## SrFe3P3O13 (P21/m, Z = 2, diffraction)
Measured results
volume of the conventional unit cell: 486.6 Å³, or 12.16 Å³ per atom

## C5H5N (P-1, Z = 4, 123 K, diffraction)
Measured results
volume of the conventional unit cell: 415.8 Å³, or 9.45 Å³ per atom

## Mg2Si (anti-fluorite, Fm-3m, 12 atoms per cell)
Measured results
volume of the conventional unit cell: 261 Å³, or 21.75 Å³ per atom

## C16H28Cl2Pt (P-1, 47 atoms per cell, 293 K, diffraction)
Measured results
volume of the conventional unit cell: 420.2 Å³, or 8.94 Å³ per atom

## BaSnO3 (cubic perovskite, Pm-3m, 5 atoms per cell)
Measured results
volume of the conventional unit cell: 69.71 Å³, or 13.94 Å³ per atom

## Tl2LiFeF6 (cubic elpasolite, Fm-3m, 40 atoms per cell, high-pressure form)
Measured results
volume of the conventional unit cell: 577.8 Å³, or 14.45 Å³ per atom

## Ba2CoO4 (Pnma, 28 atoms per cell, diffraction)
Measured results
volume of the conventional unit cell: 462.6 Å³, or 16.52 Å³ per atom

## Y2Pd2O7 (pyrochlore, Fd-3m, 88 atoms per cell)
Measured results
volume of the conventional unit cell: 1038 Å³, or 11.80 Å³ per atom

## FeF2 (rutile, P42/mnm, 6 atoms per cell)
Measured results
volume of the conventional unit cell: 72.94 Å³, or 12.16 Å³ per atom

## LaCoO3 (rhombohedral perovskite, R-3c, hexagonal axes, Z = 6, powder, from nitrate gel, fired at 600 C, XRD)
Measured results
volume of the conventional unit cell: 337.2 Å³, or 11.24 Å³ per atom

## CaTiO3 (cubic perovskite, Pm-3m, Z = 1, high-temperature phase, above about 1400 C)
Measured results
volume of the conventional unit cell: 59.17 Å³, or 11.83 Å³ per atom

## Sc2TiRh5B2 (P4/mbm, Z = 2, 298 K)
Measured results
volume of the conventional unit cell: 267 Å³, or 13.35 Å³ per atom

## MoB2 (C32, P6/mmm, Z = 1, 75 at% B)
Measured results
volume of the conventional unit cell: 24.74 Å³, or 8.25 Å³ per atom

## HoPO4 (I41/amd, Z = 4, diffraction)
Measured results
volume of the conventional unit cell: 284.6 Å³, or 11.86 Å³ per atom

## CsCu2F5 (P21/c, Z = 4, 293 K, diffraction)
Measured results
volume of the conventional unit cell: 496.8 Å³, or 15.53 Å³ per atom

## Y2Ge2O7 (P41212, 44 atoms per cell, diffraction)
Measured results
volume of the conventional unit cell: 572.9 Å³, or 13.02 Å³ per atom

## PNF2 (Cmc21, 16 atoms per cell, diffraction)
Measured results
volume of the conventional unit cell: 227.2 Å³, or 14.20 Å³ per atom

## La2B4Rh5 (Fmmm, 44 atoms per cell, diffraction)
Measured results
volume of the conventional unit cell: 623.3 Å³, or 14.17 Å³ per atom

## NaCuO (I4/m, 24 atoms per cell, diffraction)
Measured results
volume of the conventional unit cell: 367.4 Å³, or 15.31 Å³ per atom

## Pt (cubic, Fm-3m, 4 atoms per cell)
Measured results
volume of the conventional unit cell: 60.4 Å³, or 15.10 Å³ per atom

## C3H4N5 (P21/c, Z = 4, 100 K, diffraction)
Measured results
volume of the conventional unit cell: 476.3 Å³, or 9.92 Å³ per atom

## Mn5P4H10O20 (C2/c, Z = 4, 298 K, diffraction)
Measured results
volume of the conventional unit cell: 1515 Å³, or 9.71 Å³ per atom

## YbCdCu4 (F-43m, Z = 4, diffraction)
Measured results
volume of the conventional unit cell: 362.6 Å³, or 15.11 Å³ per atom

## SnSb4Te7 (P-3m1, 12 atoms per cell, powder, X-ray diffraction)
Measured results
volume of the conventional unit cell: 383 Å³, or 31.92 Å³ per atom